{"compound": "ordered Ba₀.₂Sr₀.₈Zn", "space_group": "P4/mmm", "method": "DFT-r2SCAN", "nearest-neighbour Sr–Zn distance [angstrom]": 3.35, "nearest-neighbour Ba–Zn distance [angstrom]": 3.51}
{"compound": "TiSi₂O₆", "space_group": "C2/c", "system": "vacant titanium site", "method": "r²SCAN with HSE06 band edges", "remark": "further charges may be stable", "(+1/-1) level relative to the valence band maximum [eV]": 1.33, "(+1/-1) level's depth below the conduction band minimum [eV]": 3.88, "(-1/-2) level relative to the valence band maximum [eV]": 3.61, "(-1/-2) level's depth below the conduction band minimum [eV]": 1.61}
{"compound": "Bi₁₄Mo₅O₃₆", "space_group": "C2", "method": "DFT-r2SCAN", "refractive index for light polarized at θ = 44° from z and φ = 180° from x": 2.307, "n (E ∥ b)": 2.308, "refractive index for light polarized at θ = 46° from z and φ = 0° from x": 2.320}
{"compound": "YMgRhAu", "space_group": "F-43m", "method": "DFT-r2SCAN", "imaginary dielectric function ε_2 (interband only) at 0.5 eV": 66, "imaginary dielectric function ε_2 (interband only) at 0.75 eV": 22, "imaginary dielectric function ε_2 (interband only) at 1 eV": 10, "imaginary dielectric function ε_2 (interband only) at 1.25 eV": 8.2, "imaginary dielectric function ε_2 (interband only) at 1.5 eV": 9.5, "imaginary dielectric function ε_2 (interband only) at 2 eV": 7.9}
{"compound": "Y₂Cu₂O₂(OH)SeS", "space_group": "R3̄m", "method": "r²SCAN+D4, from the Fermi surface", "average plasma frequency ω_p [eV]": 2.12}
{"compound": "SRO", "space_group": "R3̄c", "method": "DFT-r2SCAN", "Drude plasma frequency [eV]": 2.95, "root-mean-square Fermi velocity [×10⁵ m/s]": 4.26, "ρ_0λ product [×10⁻¹⁶ Ω m²]": 25.0, "lowest plasma frequency ω_p [eV]": 2.94, "ω_p,max [eV]": 2.97, "ρλ along the most favorable axis [×10⁻¹⁶ Ω m²]": 24.8, "experiment": "SrRuO3 (Pnma): plasma energy 3.41 eV (film, Drude-Lorentz fit to ellipsometry)"}
{"compound": "Ti₄MoRh₃", "space_group": "I4/mmm", "method": "DFT-r2SCAN", "imaginary dielectric function ε_2 (interband only) at 3 eV": 22, "imaginary dielectric function ε_2 (interband only) at 5 eV": 12}
{"compound": "LaS(100) deposited on ZnGa₂O₄(100)", "method": "r²SCAN+rVV10", "shortest film–substrate distance [angstrom]": 2.24, "interface dipole (ID) [eV]": -2.99}
{"compound": "Ba₂MgBr₆", "space_group": "P2₁/c", "method": "r²SCAN+rVV10", "energy above the ground-state hull [meV atom⁻¹]": 7, "cohesive energy (E_coh) [eV atom⁻¹]": 3.95, "theoretical density [g/cc]": 4.49}
{"compound": "Ba2Zn3As2O2", "space_group": "I4/mmm", "system": "(103) surface, ending in ZnO over BaZn, from the bulk band edges", "method": "DFT-HSE06", "surface IP [eV]": 3.85}
{"compound": "Rb₃SmP₂S₈", "space_group": "P2₁", "method": "r²SCAN+rVV10", "bulk modulus [GPa]": 22}
{"compound": "BeZn₃Te₄", "space_group": "P4̄m2", "system": "+2.4% biaxial strain in (100), no Poisson relaxation", "method": "DFT-PBEsol", "strain energy [meV atom⁻¹]": 11.36, "⟨σ_∥⟩ (tension positive) [GPa]": 2.728}